Simulation summary

Within r²SCAN+rVV10, the hexagonal Hf (0001)/cubic GaP (110) interface (remark: this method failed a lab check: work of separation) is found to have a work of interfacial separation of 2.86 J/m².
Within r2SCAN, chalcopyrite BeSiN2 (space group I-42d) is found to have an average volume per atom of 8.3 Å³/atom. Experimentally, BeSiN2 (Pna21) has a volume of 8.36 Å³/atom (diffraction).
An ultrathin sheet of yttrium indium selenide YInSe₃ (space group R3m) (3 layers) was studied in rVV10, where its energy of cleavage equals 0.59 J/m².
TaFeNiRh (space group Pmmm) was studied in r²SCAN + SOC, where its orbital moment of Ta for a-axis magnetisation equals -0.027 μ_B and its Ta orbital moment for magnetization along the b axis equals -0.029 μ_B.
Within Boltzmann equation in PET-MAD, on a structure that the potential relaxed and DFT didn't, rhombohedral Al₄C₃ (temperature: 300) is found to have a Tr(κ_L)/3 at room temperature (BTE, ML interatomic potential) of 29.64 W/mK, a lattice thermal conductivity along the most conductive direction at room temperature from the Boltzmann transport equation with a machine-learned potential of 30.36 W/mK, a lowest directional lattice thermal conductivity at room temperature from the Boltzmann transport equation with a machine-learning interatomic potential of 28.20 W/mK, a lattice thermal conductivity anisotropy ratio κ_max/κ_min at room temperature (BTE, machine-learned potential) of 1.08, a MLIP-BTE average κ_lat at room temperature with no isotope scattering of 29.69 W/mK and an average phonon broadening relative to mode frequency at room temperature from the BTE with a machine-learning force field of 1.10 %.
Within r2SCAN, Y2Ni3CuP4 (space group P-4m2) (remark: metallic, and in good metals electrons carry most of the heat) is found to have a K/μ of 2.29, a longitudinal speed of sound of 6.06 km/s, a transverse sound velocity of 3.19 km/s, an average elastic wave velocity v_m of 3.56 km/s, a Debye temp. of 435 K and a κ_min of 1.2 W/mK.
Cu7Ag (space group Cmmm) was studied in r2SCAN (remark: metallic, and in good metals electrons carry most of the heat), where its K/μ equals 3.22, its longitudinal speed of sound equals 4.79 km/s, its transverse sound velocity equals 2.25 km/s, its average elastic wave velocity v_m equals 2.53 km/s, its Debye temp. equals 327 K and its κ_min equals 0.97 W/mK.
Bi₃Te₄O₁₀Cl₅ (space group C2/m) was studied in r²SCAN+rVV10, where its K/μ equals 2.30, its longitudinal speed of sound equals 3.61 km/s, its transverse sound velocity equals 1.89 km/s, its average elastic wave velocity v_m equals 2.11 km/s, its Debye temp. equals 238 K and its κ_min equals 0.59 W/mK.
Within r²SCAN with the coupling to phonons, BaTiNb2N4 (space group P4/nmm) (spin-orbit: if heavy) is found to have a Sommerfeld coefficient γ (r2SCAN, SOC-corrected where applicable) of 9.42 mJ/(mol K²).
KCdAsO4 (space group R-3) was studied in r2SCAN, where its energy above the hull (EAH) equals 0.0 meV atom⁻¹, its cohesive energy equals 3.94 eV per atom and its density equals 4.04 g/cm³.
Within r²SCAN+U+rVV10 shifted to the HSE06 gap, Co3TeI7 (space group P1) is found to have a calculated optical absorption onset relative to E_g of 0.05 eV, a direct absorption edge (α = 10 μm⁻¹) of 0.72 eV, a direct absorption coefficient at 589 nm of 7.0 per μm and a limiting efficiency of a 0.5-micrometre-thick solar cell based on the direct absorption spectrum of 19.6 %.
A (001) slab of titanium aluminum antimonide Ti₅AlSb₂ (space group I4/mcm) was studied in r2SCAN, where its work function φ equals 3.66 eV.
La3Sc2Ga3O12 (space group Ia-3d) was studied in r2SCAN, where its m_e* equals 0.50 m_e.
Within r²SCAN+rVV10, the thallium calcium niobium oxide Tl₂CaNb₂O₇ (space group C2/m) is found to have an energy above the hull (EAH) of 18 meV atom⁻¹, a cohesive energy of 5.91 eV per atom, a density of 7.06 g/cm³ and a spin-orbit-corrected formation energy per atom of -2.511 eV per atom.
Within r²SCAN+rVV10, Nb(110) on ZrO2(210) (polar orthorhombic hafnia structure) is found to have an interface distance d_int of 1.40 Å.
the Hf-Pd-In compound HfPd₁₂In₃ (space group P4/mmm) was studied in r2SCAN, where its average volume per atom equals 15.9 Å³/atom.
C₉H₁₅N₅O₃ (space group P-1) was studied in r²SCAN+rVV10, where its elastic constant C45 equals 0.5 GPa, its elastic constant C46 equals 1.3 GPa and its elastic constant C56 equals 1.7 GPa.
the chromium tin molybdenum oxide CrSnMoO₆ (space group P4₂nm) (at 300 K) was studied in r²SCAN+U, where its κ_L ∥ a (within one 100 nm grain) equals 11 W/mK, its lattice thermal conductivity along the b axis within a single 100 nm grain equals 11 W/mK and its grain-interior phonon thermal conductivity parallel to c at 100 nm grain size equals 11 W/mK.
LaGaO3 (space group Imma) was studied in HSE06, where its calculated minimum direct band gap equals 5.344 eV. Experimentally, LaGaO3 (Pnma) has a band gap of 4.4 eV.
Within r²SCAN with HSE06 band edges, O-site S in B-type Y₂O₃ (site 2a at 0 0 0, in the growth that favours it most) (remark: further charges may be stable) is found to have a formation energy E_f of the defect with charge +4 for a Fermi level at the top of the valence band of -2.55 eV, a formation energy E_f of the defect with charge +3 for a Fermi level at the top of the valence band of -1.00 eV, a formation energy E_f of the defect with charge +2 for a Fermi level at the top of the valence band of -0.48 eV, a formation energy E_f of the defect with charge +1 for a Fermi level at the top of the valence band of 0.36 eV, a formation energy E_f of the defect with charge 0 for a Fermi level at the top of the valence band of 1.24 eV and a formation energy E_f of the defect with charge -1 for a Fermi level at the top of the valence band of 6.58 eV.
Interstitial H in Bi4As2S3 (space group P-3m1) was studied in the study of a defect in HSE06 (with r²SCAN+rVV10's lattice and size correction), where its E_f(H_i⁺, E_F = E_VBM) from HSE06 referenced to H₂(g) equals 0.00 eV.
the gold titanium fluoride Au₂TiF₆ (space group P-31m) (on the lattice of Ag2TiF6) was studied in PET-MAD-S 1.6+D3(BJ) (machine-learned potential), where its minimum optical phonon frequency ω_min at the Γ point (imaginary modes negative) equals -67.97 cm^-1.
Within PBEsol, the gallium aluminum arsenide Ga₂AlAs₃ (space group F222) (on the lattice of Ga2AlSb3) is found to have an avg. NN distance r_NN of 2.741 Å and an avg. NN distance at the As site (6 neighbors) of 2.917 Å.
Within HSE06, higher manganese silicide Mn₁₅Si₂₆ (on the r2SCAN structure) is found to have a calculated bandgap of 0.31 eV. In experiments on it, the band gap is 0.7 eV (single crystal, thermal gap, extrapolated to 0 K, corrected for MnSi precipitates, resistivity vs temperature).
Within r2SCAN, Cr₂(CN₂)₃ (space group R-3c) is found to have a calculated E_g (direct) of 1.96 eV.
Within rev-vdW-DF2, the magnesium boride MgB₄ (space group Pnma) is found to have a lattice parameter along the a axis of 5.481 Å, a unit-cell edge length b of 4.392 Å and a cell length c of 7.397 Å. Experiment gives it a = 5.464, b = 4.428, c = 7.472 Å (diffraction, on the paper's own axes).
LaPd2Au (space group R-3m) was studied in r2SCAN, where its EFG V_zz (La) equals -10.6 ×10²¹ V/m², its asymmetry parameter η of the La EFG tensor equals 0.00, its La quadrupolar coupling constant C_Q (absolute value) equals 53.0 MHz, its La NQR frequency ν_NQR (highest line) equals 11.4 MHz, its EFG V_zz (Pd) equals 13.8 ×10²¹ V/m² and its asymmetry parameter η of the Pd EFG tensor equals 0.00.
Within r2SCAN, the Sc-Hf-Al compound Sc₅HfAl₄ (space group P4/mmm) is found to have a width of the photon-energy range with hyperbolic dispersion of 0.00 eV and a mean imaginary dielectric constant ε₂ due to interband transitions at wavelengths of 800 to 2500 nm of 29.
the La-Pt-Ga compound La₈PtGa₂ (space group C2/m) was studied in r2SCAN, where its PDOS(E_F) of lanthanum 5d orbitals per eV per atom of La equals 0.78, its PDOS(E_F) of lanthanum 4f orbitals per eV per atom of La equals 0.095, its PDOS(E_F) of platinum 5d orbitals per eV per atom of Pt equals 0.19, its PDOS(E_F) of gallium 4s orbitals per eV per atom of Ga equals 0.023 and its PDOS(E_F) of gallium 4p orbitals per eV per atom of Ga equals 0.23.
Within r2SCAN, the lithium tantalum niobium oxide Li₂TaNbO₄ (space group P-6m2) is found to have an average volume per atom of 9.5 Å³/atom.
A randomly mixed alloy of (Y₀.₆₂₅Gd₀.₃₇₅)₂O₃ (space group Ia-3) was studied in r2SCAN, where its alloy formation energy relative to the end members equals 1.6 meV atom⁻¹, its regular solution parameter Ω equals 0.017 eV per shared site, its density equals 6.04 g/cm³ and its (V − V_Vegard)/V_Vegard equals 0.0 %.
ordered In₀.₅Al₀.₅Se (space group Cm) was studied in HSE06, where its calculated E_g (direct) equals 1.76 eV and its calculated SOC-corrected band gap equals 1.14 eV.